Computed values

At the r²SCAN level, RuFeP8 [P-1] shows an energy of formation of -0.24 eV per atom. According to r²SCAN, Tc3Mo3CaGe6 [P6mm] has an energy of formation of -0.14 eV per atom. According to PBE+D3, NiSc [Pm-3m] has an energy of formation of -0.53 eV per atom. In experiments on it, the formation enthalpy is -89.3 kJ/mol (by direct synthesis calorimetry). According to r²SCAN, Al3Cu2PdZr2Hf [Amm2] has an energy of formation of -0.60 eV per atom. At the LDA level, RuScSr2O6 [Fm-3m] (remark: not the ground state; doubtful) shows an energy of formation of -2.89 eV per atom. At the r²SCAN level, CrWHf [Imma] shows an energy of formation of -0.02 eV per atom. According to HSE, ordered Ge0.875Sn0.125 [Cm] has an energy of formation of 0.03 eV per atom. At the r²SCAN level, RhScSi [Pnma] shows an energy of formation of -1.17 eV per atom.